DFT results

DFT-HSE06 run on BiNbO4 (space group P-1) finished: calculated minimum direct band gap = 3.85 eV, calculated E_g^SOC = 3.68 eV, calculated direct gap E_g,dir with spin-orbit coupling included = 3.70 eV; vs lab value: optical gap = 3.36 eV (at an unstated temperature, by diffuse reflectance, on a polycrystal)
r2SCAN+rVV10 run on CsCaI2Cl (space group P4/mmm) finished: EFG V_zz (Cl) = 3.94 ×10²¹ V/m², Cl quadrupolar asymmetry parameter η_Q = 0.00, size of the Cl NMR quadrupolar coupling C_Q = 7.78 MHz, highest nuclear quadrupole resonance frequency of chlorine = 3.89 MHz
DFT-r2SCAN run on LaScCu3 (space group Cmcm) finished: elastic constant C11 = 79.5 GPa, elastic constant C12 = 59.8 GPa, elastic constant C13 = 61.8 GPa, elastic constant C22 = 111 GPa, elastic constant C23 = 88.5 GPa, elastic constant C33 = 107 GPa
DFT-r2SCAN run on Zr-Co-Al compound Zr3Co8Al (space group R3m) finished: ρλ figure of merit along the worst transport axis = 16.5 ×10⁻¹⁶ Ω m², spin polarization P of the electric current = 46 %
DFT-HSE06 run on 2H-aluminum nitride, boron incorporated on the nitrogen sublattice finished: trap level E_t − E_v (3+/4+) = 1.23 eV, trap depth E_c − E_t (3+/4+) = 4.37 eV, trap level E_t − E_v (0/+) = 2.00 eV, donor ionization energy (0/+) = 3.60 eV, acceptor ionization energy (-/0) = 2.87 eV, trap depth E_c − E_t (-/0) = 2.73 eV
DFT-r2SCAN run on CsNO3 (space group Pmmn) finished: hole mass parallel to the c-axis = 4.0 m₀, effective hole mass parallel to b = 9.2 m₀
DFT-r2SCAN run on Hf-Co-Pd-Al compound HfCoPdAl (space group F-43m) finished: N(E_F) with SOC = 0.34 per eV per atom
DFT-HSE06 run on Y2Pt3PdAl2 (space group P3m1), -0.5% uniaxial strain along [0001] finished: calculated band-gap energy = 0.0 eV
DFT-PBEsol run on CsRbThBaS4 (space group P2/m), on the lattice of CsRbThPbS4 finished: minimum optical phonon frequency ω_min at the Γ point (imaginary modes negative) = 47.40 cm⁻¹
DFT-r2SCAN run on strontium nitride bromide (space group R-3m) finished: number of 2p electrons per nitrogen atom in filled states = 4.9, occupied N 2p band center relative to the valence band maximum = -0.31 eV, number of 4p electrons per bromine atom in filled states = 5.7, occupied Br 4p band center relative to the valence band maximum = -4.17 eV
r2SCAN+rVV10 run on barium silver antimonide BaAgSb (space group P6_3/mmc), (10-11) surface, terminated by half a plane of Ba, with Ag beneath, from the bulk band edges finished: E_vac − E_VBM = 2.4 eV
HSE06 with spin–orbit coupling run on Ba2GeSe4 (space group P2_1/m), holes finished: largest ratio of power factor to scattering time at 300 K = 8.1 ×10¹⁰ W/(m K² s), largest ratio of power factor to scattering time at 600 K = 19 ×10¹⁰ W/(m K² s), largest ratio of power factor to scattering time at 900 K = 28 ×10¹⁰ W/(m K² s)
DFT-HSE06 run on ordered MoSi0.5Ge1.5 (space group Cm), (010) surface, 6.5 Å film (remark: doubtful: it includes the strain energy of another functional's geometry) finished: surface formation energy = 2.5 J/m²
LAK run on bcc tungsten finished: density of states N(E) averaged over approximately E_F ± 0.2 eV = 0.332 states/eV per atom, average electron speed at the Fermi level = 8.636 10⁵ m/s
r2SCAN+U+rVV10 run on TlMgVBr6 (space group C2) finished: m_e* (DOS) = 1.8 m₀, N_C (300 K) = 6.2e+19 cm^-3, separation between the lowest conduction band and the next one of the same spin = 1.17 eV, energy of the opposite-spin conduction band minimum above the CBM = 1.27 eV, effective hole mass = 2.2 m₀, m_h* (DOS) = 2.5 m₀
DFT-r2SCAN run on domeykite (tricopper arsenide) finished: calculated band-gap energy = 0.0 eV
anisotropic Eliashberg theory in r2SCAN run on Ca-Cu-Zn compound CaCu10Zn2 (space group Fmmm) finished: T_c (anisotropic Eliashberg, r2SCAN, any SOC correction included) = 0.0 K
HSE06 with spin–orbit coupling run on barium lanthanum indium sulfide BaLa2In2S7 (space group Pbam), electrons finished: maximum PF/τ at 300 K with a Seebeck coefficient of at least 100 μV/K in magnitude = 2.1 ×10¹⁰ W/(m K² s), maximum PF/τ at 600 K with a Seebeck coefficient of at least 100 μV/K in magnitude = 8.9 ×10¹⁰ W/(m K² s)
DFT-PBEsol run on LiLa2CuO2S2 (space group P-4m2), +0.8% biaxial strain in the (100) plane finished: total energy per atom referenced to zero strain = 1.082 meV atom⁻¹, mean biaxial stress (tension positive) = 1.299 GPa
r2SCAN+rVV10 run on La4SiBi2 (space group I-42d) finished: total magnetic moment per atom = 0.2 μB/atom
DFT (LDA) run on Mg-Y-Au-Zn compound MgYAu2Zn2 (space group P-3m1) finished: density of states N(E) averaged over approximately E_F ± 0.2 eV = 0.471 states/eV per atom
r2SCAN+rVV10 run on C16H12ClNO2S (space group Cc) finished: size of the S NMR quadrupolar coupling C_Q = 26.4 MHz, highest nuclear quadrupole resonance frequency of sulfur = 13.8 MHz, EFG V_zz (Cl) = 35.9 ×10²¹ V/m², Cl quadrupolar asymmetry parameter η_Q = 0.15, size of the Cl NMR quadrupolar coupling C_Q = 70.8 MHz, highest nuclear quadrupole resonance frequency of chlorine = 35.6 MHz
DFT-r2SCAN run on yttrium scandium oxide Y3ScO6 (space group R-3) finished: elastic constant C11 = 266 GPa, elastic constant C12 = 95.7 GPa, elastic constant C13 = 119 GPa, elastic constant C33 = 207 GPa, elastic constant C44 = 65.4 GPa, elastic constant C14 = -3.4 GPa
DFT-HSE06 run on calcium mercury oxide CaHgO2 (space group R-3m) finished: calculated minimum direct band gap = 4.21 eV